Compound & Space group & System & Method & Remark & Volume [Å³ per atom] & observed \\
\hline
rhombohedral lithium ruthenium lead oxide (LiRuPb2O6) & R3, #146 & - & MACE-MPA-0 (machine-learned potential) & doubtful: it relaxed to a cell whose proportions differ from the given one's by over 8% & 14 & - \\
Na3SeH & Pm-3m & - & rSCAN & - & 18 & - \\
cubic intermetallic YRhPdIn & F-43m, #216 & - & BEEF-vdW & - & 19 & - \\
monoclinic intermetallic Au7Cu2 & C2/m, #12 & - & MACE-MPA-0 (machine-learned potential) & - & 17 & - \\
Mn2VTe5 & C2/c & - & r2SCAN+rVV10 & - & 26 & - \\
monoclinic Ga6PAs5 & C2, #5 & +1% uniaxial strain along [100] & DFT-HSE06 & - & 23 & - \\
monoclinic ordered In0.25Al0.75As & Pm, #6 & - & DFT-PBEsol & - & 24 & - \\
monoclinic lead cadmium tin selenide (Pb2CdSnSe4) & P2/m, #10 & - & MACE-MPA-0 (machine-learned potential) & - & 28 & - \\
tetragonal intermetallic W3CoNi4 & P4/mmm, #123 & - & DFT-PBEsol & - & 12 & - \\
orthorhombic ZrSeTe & Immm, #71 & at 4.5 GPa & rVV10 & - & 26 & - \\
monoclinic potassium protactinium uranium sulfide (K3PaU2S6) & C2/m, #12 & - & r2SCAN+rVV10 & - & 26 & - \\
MnTe & P-3m1 & - & r2SCAN+rVV10 & - & 30 & MnTe (P63/mmc): volume 25.20 Å³/atom (diffraction) \\
hexagonal lanthanum cobalt germanide (LaCo2Ge) & P6_3/mmc, #194 & - & DFT-r2SCAN & - & 19 & - \\
tetragonal tantalum aluminum nitride (TaAlN) & P4/nmm, #129 & - & DFT-PBEsol & - & 13 & - \\
orthorhombic intermetallic Mo2IrPt5 & Amm2, #38 & +1% biaxial strain in the (001) plane & DFT-r2SCAN & - & 15 & - \\
LuNb2Al4 & I4/mmm & - & LDA+U & - & 18 & - \\
Mg2Al2Se3Te2 & P-3m1 & - & vdW-DF & - & 28 & - \\
monoclinic Pb3Si2Ge & Cm, #8 & - & DFT-HSE06 & - & 30 & - \\
Ba3CaSn2O9 & P-3m1 & - & DFT-r2SCAN & - & 15 & - \\
wurtzstannite HgCu2GeS4 & - & - & MACE-MPA-0+D3(BJ) (machine-learned potential) & - & 20 & HgCu2GeS4 (I-42m): volume 19.84 Å³/atom (diffraction) \\
monoclinic VNaO2F2 & P2_1, #4 & - & DFT-r2SCAN & - & 13 & volume 12.96 Å³/atom (diffraction) \\
triclinic MnLiH4P4O14 & P-1, #2 & - & r2SCAN+U+rVV10 & - & 10 & - \\
Hf4ZrVN4 & Cm & - & DFT-r2SCAN & - & 13 & - \\
tetragonal Ag2LiSbS4 & I-4, #82 & +1% uniaxial strain along [110] & DFT-PBEsol & - & 23 & - \\
tetragonal vanadium manganese silicide (V3Mn5Si16) & I4/mmm, #139 & - & DFT-r2SCAN & - & 12 & - \\
monoclinic sodium manganese fluoride (NaMnF4) & P2_1/c, #14 & - & r2SCAN+U & - & 13 & volume 12.78 Å³/atom (diffraction) \\
tetragonal gadolinium antimonide (Gd2Sb) & I4/mmm, #139 & - & r2SCAN+rVV10 & - & 29 & - \\
orthorhombic intermetallic Y5In2Bi2 & Cmce, #64 & - & r2SCAN+rVV10 & - & 29 & - \\
monoclinic barium calcium titanium oxide (BaCaTi2O6) & C2/c, #15 & - & DFT-HSE06 & - & 16 & - \\
Li2SrNb2O7 & I4/mmm & +1% biaxial strain in the (001) plane & DFT-HSE06 & - & 12 & unstrained Li2SrNb2O7 (I4/mmm): volume 11.76 Å³/atom (diffraction) \\
CuAuZn3 & Cmcm & - & DFT-r2SCAN & - & 14 & - \\
orthorhombic sodium chromium uranium oxide (NaCrU2O8) & Cmmm, #65 & - & r2SCAN+U & - & 13 & - \\